First-principles data

[r2SCAN] CoPtSi4 [R-3m]: ρλ product along the least favorable axis = 25.0 ×10⁻¹⁶ Ω m²
[PBEsol] NaMgCuF6 [P312] (remark: doubtful): hole conductivity effective mass (directional harmonic mean) = 6.917 m₀
[PBEsol] Nd2CuO4 [I4/mmm], at 3 GPa: DOS within ~0.2 eV of E_F = 1.664 states/eV per atom, spin polarisation in the vicinity of the Fermi level = 95.47 %, highest spin magnetic moment among all atomic sites = 2.707 Bohr magnetons [measured: Nd2CuO4 (I4/mmm) at ambient pressure: ordered moment = 1.3 μB (for Nd, 0.4 K, neutron diffraction)]
[r2SCAN] bixbyite yttria, vacancy-mediated Zn diffusion on the Y sublattice, -4 charge state (remark: The guest and the vacancy have formal charges of one sign, so they may repel, and be kept together only by the definition): barrier to long-range migration in three dimensions = 2.35 eV
[r2SCAN] BaMn2P2 [I4/mmm], (103) facet, Mn termination above P: calculated band gap at the surface = 0.46 eV
[HSE06] Sr3SnAt2 [Immm]: calculated E_g = 0.33 eV
[r2SCAN] PaIO6 [R-3]: electron effective mass for density of states calculations = 4.2 m₀, N_c at 300 K = 2.1e+20 cm⁻³, gap to the next-higher conduction band = 0.52 eV, effective hole mass = 2.9 m₀, hole density-of-states effective mass = 6.7 m₀, effective valence band density of states (300 K) = 4.3e+20 cm⁻³
[r2SCAN] Ba6PtAg2 [P21/c]: elastic constant C11 = 24.1 GPa, elastic constant C12 = 9.9 GPa, elastic constant C13 = 8.5 GPa, elastic constant C22 = 27.4 GPa, elastic constant C23 = 12.2 GPa, elastic constant C33 = 19.7 GPa
[r2SCAN shifted to the HSE06 gap] Ca2LaPaO6 [R3]: direct-transition absorption onset at α = 1 × 10⁴ cm⁻¹ = 5.49 eV, calculated onset–gap separation (E_onset − E_gap) = 0.08 eV, direct-transition absorption onset at α = 10 × 10⁴ cm⁻¹ = 6.08 eV, 589 nm absorption coefficient due to k-conserving transitions = 0.00 per μm, limiting efficiency of a 0.5-micrometre-thick solar cell based on the direct absorption spectrum = 0.0 %
[r2SCAN+U] SrMoxGe1−xO3 (x = 0.5) [P4/mmm], substitutionally disordered alloy: mean magnitude of m_s(Mo) inside atomic spheres = 1.02 Bohr magnetons
[r2SCAN+U] CrSnVO6 [P42nm], calculated at 600 K: Λ_median of heat-carrying phonons = 11 nm, thermal-conductivity-weighted median phonon group velocity = 3.8 km s⁻¹, median relaxation time of heat-carrying phonons = 2.4 ps
[r2SCAN+rVV10] amorphous Al0.57Si0.25Mg0.18O1.535 (remark: a learned potential made the glass): Cahill minimum lattice thermal conductivity at 300 K = 1.3 W m-1 K-1, high-temperature limit of the Cahill-Pohl minimum thermal conductivity = 1.7 W m-1 K-1, longitudinal sound velocity = 7.42 km s⁻¹, transverse sound speed c_T = 4.00 km s⁻¹
[r2SCAN] RaCeO3 [Imma]: distance to the convex hull = 0.0 meV per atom, cohesive energy E_c = 6.16 eV atom⁻¹, theoretical density = 7.75 g/cm3, E_form (SOC) = -3.372 eV atom⁻¹
[r2SCAN+U] CrVMoO7 [P-1]: 1D u_rms(Cr) at 0 K = 0.038 angstrom, 1D u_rms(V) at 0 K = 0.037 angstrom, 1D u_rms(Mo) at 0 K = 0.036 angstrom, 1D u_rms(O) at 0 K = 0.064 angstrom
[HSE06] AgZrSe2 [P-3m1]: DOS within ~0.2 eV of E_F = 0.361 states/eV per atom, Fermi-surface average of v_F = 5.844 10⁵ m/s, VRH shear modulus G = 24.12 GPa, polycrystalline Young's modulus (Hill) = 65.30 GPa, second-order elastic constant C11 = 120.0 GPa, second-order elastic constant C12 = 51.07 GPa
[BEEF-vdW] rubidium hexafluorouranate(IV) [P-62m]: enthalpy of formation = -3.47 eV atom⁻¹